Computed values

[MACE-MPA-0 (machine-learned potential)] BaMgSe2 (No. 194): elastic stiffness coefficient c44 = 24.80 GPa, νH = 0.314, aggregate compressional wave velocity VP = 4.032 km/s, polycrystalline shear wave velocity = 2.099 km/s, elastic Debye temperature θD = 229.7 K
[SevenNet-l3i5 (machine-learned potential)] Cr2FeCo9N3 (P-3m1): elastic stiffness coefficient c44 = 60.58 GPa, νH = 0.348, aggregate compressional wave velocity VP = 5.613 km/s, polycrystalline shear wave velocity = 2.712 km/s, elastic Debye temperature θD = 416.7 K
[MACE-MPA-0 (machine-learned potential)] W4Nb3 (No. 160): elastic stiffness coefficient c44 = 125.8 GPa, νH = 0.350, aggregate compressional wave velocity VP = 5.444 km/s, polycrystalline shear wave velocity = 2.612 km/s, elastic Debye temperature θD = 340.7 K
[PET-OMat-S (machine-learned potential)] In4Al3As2P5 (No. 160): elastic stiffness coefficient c44 = 30.17 GPa, νH = 0.270, Vickers hardness (empirical model) = 5.196 GPa, aggregate compressional wave velocity VP = 5.196 km/s, polycrystalline shear wave velocity = 2.915 km/s, elastic Debye temperature θD = 331.4 K
[PET-MAD-S 1.6 (machine-learned potential)] α-GaN: elastic stiffness coefficient c44 = 93.65 GPa, νH = 0.257, Vickers hardness (empirical model) = 16.52 GPa, aggregate compressional wave velocity VP = 7.398 km/s, polycrystalline shear wave velocity = 4.231 km/s, elastic Debye temperature θD = 622.4 K [experimental value: C44 101 GPa (wurtzite), Poisson's ratio 0.23 (wurtzite), microindentation hardness 10.2 GPa (wurtzite), longitudinal speed of sound 8 km/s (wurtzite), transverse speed of sound 4.44 km/s (from the single-crystal elastic constants), Debye temperature 600 K (wurtzite)]
[PET-OMat-S (machine-learned potential)] Hf2BiN (No. 194) (remark: doubtful: it relaxed to a cell whose proportions differ from the given one's by over 8%): elastic stiffness coefficient c44 = 31.73 GPa, νH = 0.386, aggregate compressional wave velocity VP = 3.646 km/s, polycrystalline shear wave velocity = 1.574 km/s, elastic Debye temperature θD = 202.6 K
[PET-OMat-S (machine-learned potential)] NaAcSeTe (R3m): elastic stiffness coefficient c44 = 10.89 GPa, νH = 0.279, aggregate compressional wave velocity VP = 2.837 km/s, polycrystalline shear wave velocity = 1.572 km/s, elastic Debye temperature θD = 160.7 K
[EAM (force field)] ZrPt7 (No. 139): elastic stiffness coefficient c44 = 33.27 GPa, νH = 0.431, aggregate compressional wave velocity VP = 3.504 km/s, polycrystalline shear wave velocity = 1.219 km/s, elastic Debye temperature θD = 163.3 K
[Stillinger-Weber (force field)] Cd2Zn4Se3Te3 (No. 156): elastic stiffness coefficient c44 = 22.68 GPa, νH = 0.311, aggregate compressional wave velocity VP = 4.046 km/s, polycrystalline shear wave velocity = 2.117 km/s, elastic Debye temperature θD = 234.9 K
[N12] half-Heusler HfCoBi (No. 216): elastic stiffness coefficient c44 = 57.22 GPa, νH = 0.281, aggregate compressional wave velocity VP = 4.197 km/s, polycrystalline shear wave velocity = 2.317 km/s, elastic Debye temperature θD = 288.5 K
[MACE-MPA-0 (machine-learned potential)] Sc2GeC (P63/mmc): elastic stiffness coefficient c44 = 69.36 GPa, νH = 0.217, aggregate compressional wave velocity VP = 6.540 km/s, polycrystalline shear wave velocity = 3.931 km/s, elastic Debye temperature θD = 506.3 K
[MACE-MPA-0 (machine-learned potential)] Fe4IrNiGe2 (No. 115) (remark: doubtful: it relaxed to a cell whose proportions differ from the given one's by over 8%): elastic stiffness coefficient c44 = 97.96 GPa, νH = 0.370, aggregate compressional wave velocity VP = 5.021 km/s, polycrystalline shear wave velocity = 2.278 km/s, elastic Debye temperature θD = 328.5 K